First-principles data

When orthorhombic CoCuAl₂ (Imm2) is calculated with GAM (remark: doubtful: it relaxed to a cell whose proportions differ from the given one's by over 8%), the cell volume per atom is 12.5 Å³/atom.
When Y3ZrS6 (R-3) is calculated with r2SCAN meta-GGA, the cell volume per atom is 24.8 Å³/atom.
We ran r2SCAN meta-GGA on a statistically disordered mixed crystal of Mg₀.₈₇₅Cr₀.₁₂₅O (Fm3̄m) and found that its cell volume per atom is 9.5 Å³/atom.
We ran r2SCAN meta-GGA on hexagonal SrIn₂P₂ (P6₃/mmc) and found that its cell volume per atom is 26.4 Å³/atom. Measurements on it find a volume of 25.86 Å³/atom (90 K, diffraction).
When monoclinic Ga₂AlInN₂As₂ (Pm) is calculated with r2SCAN meta-GGA, the cell volume per atom is 17.2 Å³/atom.
When monoclinic Ga₅As₃Te₃ (Cm) is calculated with r²SCAN+rVV10, the cell volume per atom is 26.0 Å³/atom.
When cubic UNi₄Al (F4̄3m) (+3% (001) biaxial strain) is calculated with r²SCAN+rVV10, the cell volume per atom is 13.4 Å³/atom.
When trigonal K₃H₂Cl (P3̄m1) is calculated with r²SCAN+rVV10, the cell volume per atom is 25.1 Å³/atom.
When Tl2Sm2NpS6 (C2/m) is calculated with r²SCAN+rVV10, the cell volume per atom is 28.7 Å³/atom.
When shandite-type Ni₃In₂Se₂ is calculated with DFT (PBEsol), the cell volume per atom is 16.6 Å³/atom.
We ran PET-OMat-S (machine-learned potential) on monoclinic Ag₉Cu (C2/m) (-1% uniaxial deformation along [001]) and found that its cell volume per atom is 17.2 Å³/atom.
We ran r2SCAN meta-GGA on tetragonal W₇Ge (P4/nmm) and found that its cell volume per atom is 15.7 Å³/atom.